* NaGaGeBrCl5 (space group P1, triclinic): DFT-PBEsol (remark: without LO-TO splitting) highest-frequency Γ mode without LO–TO splitting 271 cm-1
* MnSn2F6 (space group C2/c, monoclinic): r2SCAN+U (remark: has imaginary modes; without LO-TO splitting) highest-frequency Γ mode without LO–TO splitting 477 cm-1
* As2TeSe2 (space group C2/m, monoclinic): r2SCAN+rVV10 (remark: without LO-TO splitting) highest-frequency Γ mode without LO–TO splitting 241 cm-1
* AlGa2PAs2 (space group I-4m2, tetragonal): GFN1-xTB (tight binding) (remark: without LO-TO splitting) highest-frequency Γ mode without LO–TO splitting 352 cm-1
* TiNbMn2 (space group P4/mmm): DFT-PBEsol (remark: without LO-TO splitting) highest-frequency Γ mode without LO–TO splitting 334 cm-1
* Sr2CuO3 (space group Immm), -2% biaxial strain in the (010) plane: PET-OMAD-S (machine-learned potential) (remark: without LO-TO splitting) highest-frequency Γ mode without LO–TO splitting 527 cm-1
* Ba2Ni(BO3)2 (space group C2/m): r2SCAN+U (remark: without LO-TO splitting) highest-frequency Γ mode without LO–TO splitting 1206 cm-1
* BiGaSe3 (space group Ama2): r2SCAN+rVV10 (remark: without LO-TO splitting) highest-frequency Γ mode without LO–TO splitting 275 cm-1
* Se (space group C2/m, monoclinic): PET-MAD-S 1.6+D3(BJ) (machine-learned potential) (remark: without LO-TO splitting) highest-frequency Γ mode without LO–TO splitting 364 cm-1 [measured: Se (P3221): highest zone-centre phonon 237 cm⁻¹ (Raman-active A1 mode)]
* CdHgZn2Se4 (space group P3m1, trigonal), at 6 gigapascals: DFT-HSE06 (remark: without LO-TO splitting) highest-frequency Γ mode without LO–TO splitting 253 cm-1
* Ba2SrSnO (space group Imma): r2SCAN+rVV10 (remark: has imaginary modes; without LO-TO splitting) highest-frequency Γ mode without LO–TO splitting 322 cm-1
* Co6ZnGaSn4 (space group P6/mmm, hexagonal): DFT-HSE06 (remark: doubtful; without LO-TO splitting) highest-frequency Γ mode without LO–TO splitting 270 cm-1
* Mg3WN4 (space group I-42m, tetragonal): DFT-PBEsol (remark: without LO-TO splitting) highest-frequency Γ mode without LO–TO splitting 895 cm-1
* NbAs2 (space group C2/m, monoclinic), +1% isotropic strain within the (001) plane: optPBE-vdW (remark: without LO-TO splitting) highest-frequency Γ mode without LO–TO splitting 270 cm-1 [measured: unstrained NbAs2 (monoclinic, C2/m): highest zone-centre phonon 300 cm⁻¹ (single crystal, 10 K, polarized Raman scattering)]
* CaPt2Ga2 (space group I4/mmm, tetragonal): DFT-PBEsol (remark: without LO-TO splitting) highest-frequency Γ mode without LO–TO splitting 206 cm-1
* LuScO3 (space group P6_3cm, hexagonal): PBE0 (remark: without LO-TO splitting) highest-frequency Γ mode without LO–TO splitting 718 cm-1